First-principles data

Within HSE, rhombohedral MgTe in R3m is found to have a computed smallest valence-to-conduction band separation at the same k-point of 3.35 eV, a bandgap calculated with spin–orbit coupling (SOC) of 3.07 eV and a computed minimum direct band gap with spin-orbit coupling of 3.07 eV. When MgTe (F-43m) is measured, the band gap is 3.6 eV. When MgTe (phase not stated) is measured, the band gap is 3.5 eV (approximate).
trigonal VSnZnF6 in P-31c was studied in HSE, where its computed smallest valence-to-conduction band separation at the same k-point equals 2.78 eV and its bandgap calculated with spin–orbit coupling (SOC) equals 2.67 eV.